{"formula": "PbCeF6", "sg": "P2/c", "xc": "r2SCAN meta-GGA", "mean atomic volume [A^3/atom]": 15.2}
{"formula": "Cu1 Ta2", "sg": "I4/mcm, no. 140", "xc": "EAM (force field)", "mean atomic volume [A^3/atom]": 15.8}
{"formula": "Nb4Ge3Sn", "sg": "Pm", "xc": "r2SCAN meta-GGA", "mean atomic volume [A^3/atom]": 19.4}
{"formula": "Ba1 La1 Pt2 Zn2", "sg": "P3̄m1, no. 164", "xc": "r2SCAN meta-GGA", "mean atomic volume [A^3/atom]": 24.3}
{"formula": "Cu1 Ga1 O6 Si2", "sg": "R3, no. 146", "case": "under an applied pressure of 5 GPa", "xc": "r2SCAN meta-GGA", "mean atomic volume [A^3/atom]": 8.7}
{"formula": "MgSc3O", "sg": "Cmmm", "xc": "r2SCAN meta-GGA", "mean atomic volume [A^3/atom]": 18.3}
{"formula": "Mo2IrPt5", "sg": "Amm2", "case": "+2% biaxial strain in the (001) plane", "xc": "DFT (PBEsol)", "mean atomic volume [A^3/atom]": 15.2}
{"formula": "D03 Fe3Ga", "sg": "Fm-3m", "xc": "HISS", "mean atomic volume [A^3/atom]": 12.8, "experiment": "Fe3Ga (Pm-3m): volume = 12.67 Å³/atom (diffraction)"}
{"formula": "Mo1 Tc7 Y1 Zr3", "sg": "P3m1, no. 156", "xc": "r2SCAN meta-GGA", "mean atomic volume [A^3/atom]": 17.5}
{"formula": "Al1 Hf2 O3", "sg": "Cmcm, no. 63", "xc": "r2SCAN meta-GGA", "mean atomic volume [A^3/atom]": 15.0}
{"formula": "Ba1 La2 O5 Ti1", "sg": "Immm, no. 71", "xc": "r2SCAN+U", "mean atomic volume [A^3/atom]": 15.7}
{"formula": "Cs6 S1 Te2", "sg": "I4/mmm, no. 139", "xc": "r2SCAN+rVV10", "mean atomic volume [A^3/atom]": 52.9}
{"formula": "C₈H₁₁ClOPtS", "sg": "P1̄, no. 2", "xc": "r2SCAN+rVV10", "mean atomic volume [A^3/atom]": 10.6, "experiment": "volume = 11.32 Å³/atom (293 K, diffraction)"}
{"formula": "Ca2 Li3 Se6 Ta1", "sg": "C2/m, no. 12", "xc": "r2SCAN meta-GGA", "mean atomic volume [A^3/atom]": 22.4}
{"formula": "Bi3 Mg4 O14 Sb1", "sg": "C2/m, no. 12", "xc": "r2SCAN meta-GGA", "mean atomic volume [A^3/atom]": 12.2}
{"formula": "Ga4 In1 N4 Sb1", "sg": "Cm, no. 8", "xc": "r2SCAN meta-GGA", "mean atomic volume [A^3/atom]": 14.7}